Computed values

Crystal  Symmetry  Case  Functional  Remark  Result  measured
AuScP<sub>2</sub>Se<sub>6</sub>  P-31c  -  r2SCAN+rVV10  -  crystal density 5.36 g/cm3; E<sub>hull</sub> (compound itself excluded from the hull) 19 meV/atom; energy of cohesion 3.67 eV per atom  -
zinc blende ZnO  -  (001) biaxial strain, ε = -1.2%  GGA-PBEsol  without LO-TO splitting  maximum zone-center phonon frequency (no LO-TO splitting) 400 cm-1  unstrained ZnO (P63mc): highest zone-centre phonon 551.7 cm⁻¹ (single crystal, 10 K, inelastic neutron scattering)
CsTa(PO4)2  P21/m  -  r2SCAN+rVV10  -  mean atomic volume 16.8 Å³/atom  -
InSnGeTe  P-3m1  -  r2SCAN+rVV10  -  total magnetic moment per atom 0.00 Bohr magnetons per atom  -
Cu<sub>2</sub>IO<sub>6</sub>  C2/c  -  r2SCAN+rVV10  -  crystal density 6.09 g/cm3; energy of cohesion 3.46 eV per atom  -
TaOI<sub>2</sub>  C2/m  -  GGA-PBE  -  total magnetic moment per atom 0.00 Bohr magnetons per atom  -
Ba<sub>2</sub>CdSe<sub>3</sub>  Pnma  -  r2SCAN+rVV10  -  crystal density 5.55 g/cm3; E<sub>hull</sub> (compound itself excluded from the hull) -30 meV/atom; energy of cohesion 4.17 eV per atom  -
AgTaSiO5  Cc  -  r²SCAN  -  E<sub>f</sub> -2.52 eV per atom  -
FeZrF<sub>6</sub>  P-1  -  PBEsol+U+V (U and V by linear response)  -  maximum local magnetic moment (PBEsol+U+V) 3.45 Bohr magnetons  -
Mg<sub>2</sub>Ni<sub>3</sub>N  R-3m  -  GGA-PBE  -  mean atomic volume 11.9 Å³/atom  -
HfZr<sub>3</sub>C<sub>3</sub>N  Amm2  -  PET-MAD-S 1.6 (machine-learned potential)  -  mean atomic volume 12.7 Å³/atom  -
gray antimony (Sb)  -  +2% (0001) biaxial strain, out-of-plane dimension fixed  GGA-PBE  -  lowest optical phonon frequency at Γ (imaginary shown as negative) 97.17 cm-1  -
K<sub>2</sub>Mg<sub>2</sub>H<sub>3</sub>F<sub>3</sub>  R-3m  -  HSE  -  calculated minimum direct band gap 5.70 eV  -
Mn<sub>2</sub>BiSb  P-6m2  -  r²SCAN  -  maximum local moment m<sub>max</sub> 4.02 Bohr magnetons; volume magnetization μ<sub>0M</sub> 0.98 T; absolute value of the spin polarization at E<sub>F</sub> 9 %; energy gain of the FM state over the most stable alternative spin configuration 94 meV per magnetic atom  -
MoP  P-6m2  (10-10) biaxial strain, ε = +3%  GGA-PBE  -  mean atomic volume 15.1 Å³/atom  unstrained MoP (P-6m2): volume 14.35 Å³/atom (diffraction)
B2 MgLa  Pm-3m  -  LDA  -  mean density of states in a window of roughly ±0.2 eV centred on E<sub>F</sub> 0.970 states/eV per atom; average Fermi velocity 3.986 10⁵ m/s; orientationally averaged unscreened plasma frequency 4.093 eV; ⟨ρλ⟩ (orientational average) 13.34 10⁻¹⁶ Ω m²  -
NaHf<sub>2</sub>VF<sub>11</sub>  C2/m  -  r²SCAN  -  crystal density 4.96 g/cm3; E<sub>hull</sub> (compound itself excluded from the hull) -15 meV/atom; energy of cohesion 5.63 eV per atom  -
CdAtIO<sub>6</sub>  P2<sub>1</sub>2<sub>1</sub>2<sub>1</sub>  -  r2SCAN+D4  -  crystal density 6.57 g/cm3; E<sub>hull</sub> (compound itself excluded from the hull) 10 meV/atom  -
SrGaGeH  P3m1  -  r2SCAN with spin-orbit coupling  -  fraction of the CBM spin texture along a single axis (r2SCAN) 50 %; valley splitting energy at the top of the valence band with the r2SCAN meta-GGA 0.000 meV  -
fcc La  -  -  GGA-PBEsol  doubtful  isotropically averaged linear thermal expansion coefficient (TEC) at 300 K 2.171 ×10⁻⁶ K⁻¹  La (double hcp, P63/mmc): linear thermal expansion coefficient 5.2 10⁻⁶/K (polycrystal, 293 K)
Y<sub>2</sub>SbAs  I4<sub>1</sub>/amd  -  r2SCAN+rVV10  -  mean atomic volume 27.1 Å³/atom  -
Zr<sub>2</sub>B  R-3m  -  r²SCAN  -  photon-energy span of the hyperbolic band 0.00 eV; C*<sub>ab</sub> 7; color coordinate L* 81; color coordinate a* 0.00; colour coordinate b* 7; lowest principal plasma energy 2.50 eV  -
Ca3CdS4  C2/m  -  r2SCAN+rVV10  -  crystal density 3.38 g/cm3; E<sub>hull</sub> (compound itself excluded from the hull) 28 meV/atom; energy of cohesion 4.57 eV per atom  -
CdZnS<sub>2</sub>  R3m  -  PET-OMAD-S (machine-learned potential)  -  G<sub>Hill</sub> 23.78 GPa; Young's modulus E in the Hill approximation 63.70 GPa; single-crystal elastic constant C11 100.2 GPa; single-crystal elastic constant C12 47.07 GPa; single-crystal elastic constant C13 44.92 GPa; single-crystal elastic constant C33 121.6 GPa  -
BaCrVF<sub>7</sub>  C2  -  r²SCAN  -  maximum local moment m<sub>max</sub> 2.47 Bohr magnetons; volume magnetization μ<sub>0M</sub> 0.00 T; energy gain of the FM state over the most stable alternative spin configuration -2 meV per magnetic atom  -
D022 VNi<sub>3</sub>  -  -  GGA-PBEsol  -  intrinsic resistivity at 300 K 13.8 μΩ·cm  -
La<sub>7</sub>Th<sub>8</sub>Al<sub>5</sub>  P4/m  -  r²SCAN  -  crystal density 8.28 g/cm3; E<sub>hull</sub> (compound itself excluded from the hull) 98 meV/atom; energy of cohesion 4.79 eV per atom; density of states at the Fermi energy 1.11 per eV per atom  -
ZnAl<sub>2</sub>O<sub>4</sub> spinel  -  -  GGA-PBEsol  -  calculated lowest direct bandgap 3.983 eV  -
CsTl<sub>3</sub>Cl<sub>4</sub>  Im-3m  -  r2SCAN+rVV10  -  crystal density 6.35 g/cm3; E<sub>hull</sub> (compound itself excluded from the hull) 22 meV/atom; energy of cohesion 3.11 eV per atom  -
CsPt<sub>2</sub>  Cmmm  (112) surface  GGA-PBE  perhaps lowered by a distortion  γ<sub>surf</sub> 0.24 J/m^2  -
B33 ZrNi  -  -  GGA-PBEsol  -  electron-phonon coupling constant λ 0.408; electron mean free path at 300 K 5.179 nm  -
TiMo<sub>2</sub>  I4/mmm  -  GGA-PBE  -  single-crystal elastic constant C13 118.7 GPa; single-crystal elastic constant C33 317.4 GPa; single-crystal elastic constant C44 67.16 GPa; Poisson's ratio ν<sub>H</sub> in the Hill approximation 0.306; aggregate compressional wave velocity V<sub>P</sub> 6.080 km s⁻¹; shear sound speed (polycrystalline) 3.213 km s⁻¹  -